DFT results

[DFT-r2SCAN] KSrCu₂P₂ (P3̄m1): theoretical density = 4.03 g cm⁻³, E_compound − E_competing phases = 11 meV per atom, cohesive energy per atom = 3.55 eV/atom, total DOS at the Fermi energy = 0.21 per eV per atom
[r2SCAN+D3] TaAs₂S₂ (R3m): heat of formation = -0.70 eV/atom
[DFT-r2SCAN] AgPbSI (P3m1): average volume per atom = 30.2 Å3/atom
[DFT-r2SCAN] Sr2GaO3Cl (P4/nmm): net spin moment = 0.00 μB/atom
[DFT-HSE06] Mg₃Cd₄TeS₆ (R3): theoretical Eg (direct) = 2.73 eV
[DFT-r2SCAN] MgNb2O6 (P42/mnm): theoretical bandgap = 2.61 eV [lab value: MgNb2O6 (Pbcn): optical gap = 4.2 eV (single crystal, 15 K, optical absorption edge)]
[HSEsol] Si₂P₂S (Cmc2₁): theoretical Eg (direct) = 2.21 eV, theoretical density = 2.54 g cm⁻³, E_compound − E_competing phases = 52 meV per atom
[DFT-r2SCAN] NbVB (P3m1): heat of formation = -0.24 eV/atom
[HSEsol] strontium fluoride iodide (R3̄m): theoretical Eg (direct) = 4.11 eV, theoretical energy gap including spin-orbit interaction = 3.74 eV, theoretical density = 4.41 g cm⁻³, E_compound − E_competing phases = 132 meV per atom
[DFT-PBE] HfWNbC₃ (P3m1): near-Fermi-level density of states (DOS, window half-width ≈ 0.2 eV) = 0.346 states/eV per atom
[r2SCAN+rVV10] Y₅As₂O₁₀(N₃) (C2/m): minimum optical vibrational frequency = 39 cm⁻¹, wavenumber of the highest vibrational mode at the Brillouin zone center with TO–LO splitting = 2243 cm⁻¹, combined spectral width of the hyperbolic regions = 482 cm⁻¹, frequency of the softest polar mode = 99 cm⁻¹
[DFT-r2SCAN] Ca₂YPt (Cmcm): theoretical density = 5.06 g cm⁻³, E_compound − E_competing phases = 77 meV per atom, cohesive energy per atom = 4.11 eV/atom, total DOS at the Fermi energy = 0.83 per eV per atom
[PET-OMAD-S (machine-learned potential)] Mg2SiO4 (Fd-3m), +0.8% uniaxial strain along [001]: lattice thermal conductivity at 300 K, averaged over x, y and z = 29.76 W m⁻¹ K⁻¹, lattice thermal conductivity perpendicular to the c axis at 300 K = 30.28 W m⁻¹ K⁻¹, phonon thermal conductivity along the c-axis at 300 K = 28.71 W m⁻¹ K⁻¹, κl,avg (300 K, no isotope scattering) = 30.55 W m⁻¹ K⁻¹ [lab value: unstrained Mg2SiO4 (forsterite, Pnma): thermal conductivity = 5.06 W/(m K), thermal conductivity = 3.3 W/(m K) (ceramic), thermal conductivity = 5.1 W/(m K) (average value)]
[r2SCAN+rVV10] Cs3IO(IO3)2 (P1): heat of formation = -1.08 eV/atom
[DFT-HSE06] LiSrBi (P4/nmm): theoretical Eg (direct) = 1.19 eV
[DFT-r2SCAN] NaHSe (P63mc): net spin moment = 0.00 μB/atom
[r2SCAN+rVV10] MnAsO4·H2O (C2/c): heat of formation = -1.51 eV/atom
[PET-OMat, anharmonic (SCPH), on a structure that the potential relaxed and DFT didn't] YCoNi4 (P6/mmm), temperature: 300: lowest static phonon frequency in the supercell at 300 K (SCPH, machine-learned potential) = 58 cm⁻¹, SCPH static frequency of the lowest cell-doubling phonon at 300 K with an MLIP = 59 cm⁻¹, anharmonicity score σ^A with quantum zero-point fluctuations at 300 K from SCPH using an MLIP = 0.19, F_vib(300 K, SCPH, MLIP) = -15.0 meV per atom, onset temperature of phonon stability (SCPH, ML potential) = 0.0 K
[PBE+SOC] LiI (Fm-3m), +1% uniaxial strain along [001]: theoretical direct gap Eg,dir = 3.861 eV [lab value: unstrained LiI (rock salt, Fm-3m): band gap = 6.1 eV (mostly low-temperature values)]
[DFT-PBEsol] GaAl₂BN₄ (I4̄2m), +0.8% biaxial strain in the (100) plane: B0 = 223 GPa
[DFT (LDA)] AlB₂N₂P (P3m1), -3% biaxial strain in the (0001) plane, other dimensions held: E_strain = 28.18 meV per atom, mean in-plane stress (negative in compression) = -16.91 GPa
[PW91] beryllium (P6₃/mmc): average volume per atom = 7.9 Å3/atom [lab value: volume = 8.11 Å³/atom (diffraction)]
[DFT-HSE06] KNaTiO₃ (C2/c): optical permittivity ε_opt = 2.95, minimum optical phonon frequency at q = 0 = 71 cm⁻¹, wavenumber of the highest vibrational mode at the Brillouin zone center with TO–LO splitting = 883 cm⁻¹
[DFT-PBE] CoAgSiGe (Pmc2₁) (remark: doubtful: it includes the strain energy of another functional's geometry): heat of formation = -0.05 eV/atom
[PBE, from the optical spectrum] Ca₂AuIn (Fm3̄m), wavelength: 633, thickness: 10: free-carrier plasma energy = 6.12 eV
[DFT-r2SCAN] cobalt digermanide (Fm3̄m): average volume per atom = 14.6 Å3/atom
[DFT-PBEsol] WC-type zirconium monotelluride, -1.2% uniaxial strain along [0001]: average vF = 2.900 10⁵ m/s, E_strain = 1.404 meV per atom, axial stress under uniaxial loading (tensile positive) = -1.508 GPa
[DFT-r2SCAN] DyWN2 (C2/m) (remark: 4f moments left out): net spin moment = 0.00 μB/atom
[r2SCAN with independent particles and r2SCAN's gap, where absorption reaches 1 per μm] lead dithiocyanate (C2/c), gap: own, wavelength: 589, thickness: 500 (remark: by direct transitions alone, 0.11 eV above the indirect gap): optical absorption edge taken at α = 1 μm⁻¹ = 3.04 eV
[r2SCAN+rVV10] InNbF₆ (R3̄): theoretical density = 4.34 g cm⁻³, cohesive energy per atom = 4.88 eV/atom
[r2SCAN+rVV10] IrIBr₂ (C2/m): hole effective mass in the heaviest direction = 1.97 mₑ, energy separation to the next band at the valence band maximum = 0.80 eV, smallest vertical gap to the next band up among states near the conduction band edge = 0.01 eV, minimum splitting between the top two valence bands near the VBM = 0.53 eV, average in-plane hole effective mass = 1.04 mₑ
[PBEsol, harmonic] Ca₃Cd₂ (P4/mbm): PBEsol frequency of the lowest zone-center optical mode (imaginary given as negative) = 66 cm⁻¹, PBEsol wavenumber of the highest mode at q = 0 with no LO-TO correction = 166 cm⁻¹, lowest cell-doubling zone-boundary phonon frequency from PBEsol (imaginary frequencies given as negative) = 21 cm⁻¹, largest imaginary phonon frequency from PBEsol (shown as negative, 0 if none) = 0 cm⁻¹, highest phonon frequency calculated with PBEsol = 169 cm⁻¹, PBEsol mean phonon frequency ⟨ω⟩ = 105 cm⁻¹